First-principles data

r2SCAN+DMFT at 600 K with a fixed double counting, paramagnetic run on Hf2VMn3 (P63/mmc, #194), double counting: fixed, kelvin: 600 finished: PM-state E_gap (DMFT) = 0.0 eV
r2SCAN run on Sr2Ca2Mg (I4/mmm, #139) finished: energy above the convex hull = 40 meV/atom, atomization energy per atom = 1.90 eV atom⁻¹, volumetric mass density = 2.14 g/cc
r2SCAN run on CrNi3Rh12 (P4/mmm) finished: DOS at the Fermi level = 0.92 per eV per atom
r2SCAN run on ScCoIr2B2 (Cmmm) finished: Sc-3d N(EF) per eV per Sc atom = 0.21, Co-3d N(EF) per eV per Co atom = 0.50, Ir-5d N(EF) per eV per Ir atom = 0.16, B-2p N(EF) per eV per B atom = 0.10
r2SCAN run on HfNi5B2 (Immm) finished: bare Drude plasma energy = 4.14 eV, minimum unscreened plasma energy over polarizations = 3.17 eV, lowest plasmon frequency = 20.15 eV, quasi-static Q_LSPR (−ε1/ε2) at 633 nm = 0.31, solar energy absorption of an opaque layer = 35 %, visible light transmission (VLT) through a 10 nm film = 19 %
r2SCAN+rVV10 run on potassium chloride finished: B0 = 21 GPa [measured: bulk modulus 18.2 GPa]
r2SCAN run on high-temperature monoclinic bismuth phosphate, calculated at 600 K finished: wavenumber below which modes carry 50% of the heat in a polycrystal with 100 nm grains = 61 cm^-1, wavenumber below which modes carry 90% of the heat in a polycrystal with 100 nm grains = 530 cm^-1
r2SCAN run on Y2CuAu3Ge4 (P-4m2, #115) finished: Y-4d N(EF) per eV per Y atom = 0.47, Cu-3d N(EF) per eV per Cu atom = 0.10, Au-5d N(EF) per eV per Au atom = 0.11, Ge-4s N(EF) per eV per Ge atom = 0.071, Ge-4p N(EF) per eV per Ge atom = 0.30
PBEsol run on MnPt6Ni5(001) slab (P2/m, #10), t_film = 19.4 Å finished: total magnetic moment per atom = 0.63 Bohr magnetons per atom
r2SCAN run on Mn3CuC (Pm-3m, #221) finished: E_f = -0.02 eV atom⁻¹
HSE06 run on cubic scandium oxide, vacancy on the O sublattice complexed with a N-for-O substitution (remark: shallow levels aren't counted) finished: most negative thermodynamically stable charge state = -1 e
r2SCAN run on gallium arsenide, vacancy on the As sublattice complexed with a Mg-for-Ga substitution (remark: v_As can rearrange into a lower defect) finished: association energy (positive means attraction) for (Mg_Ga–V_As)²⁺ formed from Mg_Ga¹⁻ + V_As³⁺ = 1.07 eV, association energy (positive means attraction) for (Mg_Ga–V_As)⁰ formed from Mg_Ga¹⁻ + V_As¹⁺ = 0.88 eV, association energy (positive means attraction) for (Mg_Ga–V_As)¹⁻ formed from Mg_Ga¹⁻ + V_As⁰ = 0.80 eV, association energy (positive means attraction) for (Mg_Ga–V_As)²⁻ formed from Mg_Ga¹⁻ + V_As¹⁻ = 0.35 eV
HSE06 run on RbBaAs3 (C2/m, #12) finished: theoretical bandgap = 0.97 eV
r2SCAN run on Sc6Mg5Ge (Cmmm, #65) finished: log-log slope of magnetic moment versus volume = 1.69, bulk modulus = 56.1 GPa
r2SCAN run on Sc4AsSbBi2 (P2/m) (remark: without LO-TO splitting) finished: highest optical phonon frequency at Γ = 256 cm^-1
r2SCAN run on Hf6Sn2As (P-62m, #189) finished: E_f = -0.58 eV atom⁻¹